{"formula": "tetragonal CaSiN", "sg": "P4/nmm, tetragonal", "xc": "r²SCAN", "average volume per atom [A^3/atom]": 14.8}
{"formula": "antifluorite diberyllium boride", "xc": "r²SCAN", "ρ_calc [g/cc]": 2.01, "decomposition energy ΔE_d (compound minus competing phases) [meV per atom]": 106, "cohesion energy [eV/atom]": 4.54, "density of states at the Fermi level [per eV per atom]": 0.24, "measured": "density 1.89 g/cm³ (theoretical density)"}
{"formula": "monoclinic Ba5Hf5Ge2S19", "sg": "P21, monoclinic", "xc": "r2SCAN+rVV10", "average volume per atom [A^3/atom]": 23.9}
{"formula": "rhombohedral ordered Mg0.6Zn0.4O", "sg": "R-3m, rhombohedral", "xc": "HSE", "calculated minimum direct band gap [eV]": 4.428}
{"formula": "zincblende indium phosphide", "sg": "F-43m, cubic", "case": "at 8 GPa", "xc": "GW (G0W0@PBE)", "calculated minimum direct band gap [eV]": 1.810, "measured": "InP (F-43m) at ambient pressure: band gap 1.35 eV (300 K)"}
{"formula": "monoclinic RhTeI", "sg": "C2/m, monoclinic", "xc": "r2SCAN+rVV10", "ρ_calc [g/cc]": 7.09, "decomposition energy ΔE_d (compound minus competing phases) [meV per atom]": -12, "cohesion energy [eV/atom]": 3.68}
{"formula": "wurtzite zinc sulfide", "case": "+2.25% biaxial strain in the (0001) plane", "xc": "GW (G0W0@PBE)", "calculated electronic band gap [eV]": 3.33, "measured": "unstrained ZnS (2H, P63mc): band gap 3.91 eV (2 K, gap at Gamma)"}
{"formula": "orthorhombic Au3Cu3Sn2", "sg": "Amm2, orthorhombic", "case": "-1.5% uniaxial strain along [010]", "xc": "r²SCAN", "calculated electronic band gap [eV]": 0.00}
{"formula": "Y2Sc2Ru3H2", "sg": "I4/mmm", "xc": "r²SCAN", "total magnetic moment per atom [μB per atom]": 0.00}
{"formula": "monoclinic AgHgMnCl5", "sg": "Cc, monoclinic", "xc": "r2SCAN+rVV10", "current spin polarization P (maximized over direction) [%]": 0.0, "maximum altermagnetic splitting ΔE_max [eV]": 0.00, "average altermagnetic spin splitting [eV]": 0.000, "E(lowest non-altermagnetic order) − E(lowest altermagnetic order) [meV per magnetic atom]": -0.4}
{"formula": "tetragonal TlVF6", "sg": "P42/mcm, tetragonal", "xc": "r²SCAN", "total magnetic moment per atom [μB per atom]": 0.00}
{"formula": "rhombohedral Sn2NbS2", "sg": "R3m, rhombohedral", "case": "wavelength: 633, thickness: 10", "xc": "r²SCAN", "solar absorptance α_s (flat surface) [%]": 33, "light transmittance τ_v of a layer of thickness 10 nm under daylight illumination [%]": 28, "energy width of the hyperbolic regime [eV]": 0.05, "polarization contrast in reflectance at 633 nm [points]": 29}
{"formula": "Al-doped 4H-SiC (N_Al = 10^20.3 cm⁻³, T_growth = 2100 °C, anion share = 1)", "xc": "r2SCAN", "log10 of the p-type carrier density in 1/cm³": 20.11, "E_A − E_V [eV]": 0.160, "dopant supersaturation [eV]": -0.262}
{"formula": "monoclinic WMo2S6", "sg": "Cm, monoclinic", "case": "ultrathin sheet, 1 layer", "xc": "PET-OMAD-S+D3(BJ) (machine-learned potential)", "formation energy [eV/atom]": -0.92}
{"formula": "Cd3F2Br4", "sg": "I4/mmm", "case": "at 1.5 GPa", "xc": "GGA-PBE", "a-axis lattice constant [Å]": 7.947, "lattice constant c [Å]": 8.547, "ρ_calc [g/cc]": 4.275, "mean distance to the closest neighbouring atom [Å]": 2.440, "distance from cadmium to the furthest atom in its first coordination sphere [Å]": 2.683, "volumetric strain [%]": -5.014}
{"formula": "delafossite copper tantalum nitride", "sg": "R-3m, rhombohedral", "xc": "r²SCAN", "ρ_calc [g/cc]": 9.14, "decomposition energy ΔE_d (compound minus competing phases) [meV per atom]": 147, "cohesion energy [eV/atom]": 6.04}
{"formula": "tetragonal ZrNi2Ge2", "sg": "I4/mmm, tetragonal", "xc": "GGA-PBE", "ρ_calc [g/cc]": 7.83, "decomposition energy ΔE_d (compound minus competing phases) [meV per atom]": 58, "cohesion energy [eV/atom]": 5.19, "density of states at the Fermi level [per eV per atom]": 0.59}
{"formula": "monoclinic LiSrGaN2", "sg": "P21/c, monoclinic", "xc": "r2SCAN+rVV10", "average volume per atom [A^3/atom]": 12.9, "measured": "LiSrGaN2 (C2/m): volume 13.00 Å³/atom (diffraction)"}
{"formula": "hexagonal KBa2Cu3P3", "sg": "P-6m2, hexagonal", "xc": "r2SCAN+rVV10, for the best-conducting or the mean polarisation", "energy of the lowest-lying plasmon mode for the most conducting or the mean polarization [eV]": 1.38}
{"formula": "monoclinic IrSn3As3", "sg": "Cm, monoclinic", "xc": "r2SCAN+rVV10", "average volume per atom [A^3/atom]": 23.3}
{"formula": "tetragonal KRh2P2", "sg": "I4/mmm, tetragonal", "xc": "DFT-LDA", "formation energy [eV/atom]": -0.79}
{"formula": "rhombohedral RbYS2", "sg": "R-3m, rhombohedral", "xc": "GLLB-SC", "average electron effective mass [m_0]": 0.59}
{"formula": "trigonal MgNb2O6 (magnesium niobate)", "sg": "P3, trigonal", "xc": "r2SCAN+U", "average volume per atom [A^3/atom]": 11.2, "measured": "MgNb2O6 (Pbcn): volume 11.31 Å³/atom (diffraction)"}
{"formula": "tetragonal RaTeI", "sg": "P4bm, tetragonal", "xc": "r2SCAN+rVV10 with independent particles and HSE06's gap", "high-frequency dielectric constant ε_∞ in the independent-particle approximation": 7.54, "polarization anisotropy of the absorption onset [eV]": 1.61, "maximum theoretical power conversion efficiency (PCE) of a solar absorber layer 500 nm thick [%]": 30.5, "absorption coefficient at 589 nm [per μm]": 37.55}
{"formula": "cubic CoNi3Al4", "sg": "Im-3m, cubic", "xc": "revTPSS", "total magnetic moment per atom [μB per atom]": 0.14}
{"formula": "GdPt2HgIn6", "sg": "I4/mmm", "xc": "r²SCAN", "calculated electronic band gap [eV]": 0.00}
{"formula": "HfSnS4", "sg": "P-3m1", "case": "neutral S vacancy, S-rich", "xc": "r2SCAN+rVV10", "defect formation energy [eV]": 2.26}
{"formula": "rhombohedral MnFeTi2O6", "sg": "R3, rhombohedral", "case": "Cu incorporated on the Mn sublattice, 1 in 4", "xc": "GGA-PBEsol", "substitution energy [eV]": 1.21}
{"formula": "AgCuBr2", "sg": "P-42m", "xc": "HSE", "calculated electronic band gap [eV]": 2.00}
{"formula": "CaRu2GeAs", "sg": "I4mm", "xc": "r2SCAN+rVV10", "formation energy [eV/atom]": -0.66}
{"formula": "hexagonal BiRe3O12", "sg": "P63/m, hexagonal", "xc": "r2SCAN+rVV10", "formation energy [eV/atom]": -1.69}
{"formula": "silver subfluoride (Ag2F)", "sg": "P-3m1, trigonal", "case": "-1% uniaxial strain along [1-100]", "xc": "r²SCAN", "remark": "without LO-TO splitting", "highest phonon wavenumber at q = 0 (without LO–TO splitting) [1/cm]": 262}